{"compound": "Zr3MoRu2Si3", "space_group": "Amm2", "system": "-0.5% uniaxial strain along [001]", "method": "SCAN", "remark": "doubtful: the average over energy may be far from the value at the Fermi level itself, and can even change the other way", "DOS within ~0.2 eV of EF [states/eV per atom]": 0.322}
{"compound": "AlTaO4/4H-SiC", "method": "DFT-r2SCAN", "remark": "a learned potential made the glass", "insulator density [g/cm³]": 5.26, "relative permittivity of the insulating film at optical frequencies": 3.22}
{"compound": "α-germanium", "system": "H_i–H_i", "method": "DFT-HSE06", "remark": "shallow levels aren't counted", "only thermodynamically stable charge state [e]": 0}
{"compound": "orthorhombic lithium hafnium tin sulfide (LiHfSnS4)", "space_group": "No. 74", "method": "DFT-r2SCAN", "per-atom electron population of the occupied Hf(5d) states": 2.6, "per-atom electron population of the occupied Sn(5s) states": 1.5, "Sn 5s-band center vs. EF (occupied states) [eV]": -6.75, "per-atom electron population of the occupied Sn(5p) states": 1.8, "per-atom electron population of the occupied S(3p) states": 4.7, "S 3p-band center vs. EF (occupied states) [eV]": -3.54}
{"compound": "tetragonal ordered CdTe0.5Se0.5", "space_group": "No. 115", "system": "conduction electrons", "method": "HSE06 + SOC", "peak thermoelectric power factor per relaxation time at 300 K [×10¹⁰ W/(m K² s)]": 1.2, "peak thermoelectric power factor per relaxation time at 600 K [×10¹⁰ W/(m K² s)]": 3.4, "peak thermoelectric power factor per relaxation time at 900 K [×10¹⁰ W/(m K² s)]": 6.2}
{"compound": "tetragonal silver difluoride", "space_group": "No. 140", "method": "DFT-r2SCAN", "V/N [Å3/atom]": 14, "experimental value": "AgF2 (Pbca): volume = 13.80 Å³/atom (diffraction)"}
{"compound": "monoclinic InAg2Se2S", "space_group": "No. 9", "method": "r²SCAN+rVV10", "elastic stiffness constant C46 [GPa]": -3.7}
{"compound": "hexagonal samarium platinum phosphide (SmPtP)", "space_group": "No. 187", "method": "DFT-r2SCAN", "C_abs/V of a small sphere in water (400–700 nm) [μm²/μm³]": 16, "C_abs/V of a small sphere in water (700–1350 nm) [μm²/μm³]": 5.8}
{"compound": "SnS/ZrSeS van der Waals heterostructure", "method": "r²SCAN+rVV10", "interface binding energy [meV/Å²]": 17.2, "interlayer distance [angstrom]": 3.23, "interfacial dipole [eV]": -0.365}
{"compound": "hexagonal intermetallic Ca5Mg", "space_group": "No. 189", "method": "DFT-PBEsol", "remark": "doubtful", "ρab (phonon-limited, 300 K) [micro-ohm cm]": 41.79, "ρph(300 K) along c [micro-ohm cm]": 66.39, "electron-phonon interaction constant lambda": 0.120, "electronic mean free path ℓ at 300 K [nm]": 13.47}
{"compound": "orthorhombic Na3IBr2", "space_group": "No. 71", "method": "r²SCAN+rVV10 shifted to the HSE06 gap", "refractive index extrapolated to infinite wavelength": 1.75, "high-frequency relative permittivity": 3.07, "RI at 589 nm": 1.79, "zero-frequency electronic birefringence Δn(0)": 0.001, "Δn at 589 nm": 0.002, "Abbe value": 31}
{"compound": "Ta2Mn3Be", "space_group": "R-3m", "method": "OFR2", "DOS within ~0.2 eV of EF [states/eV per atom]": 1.065}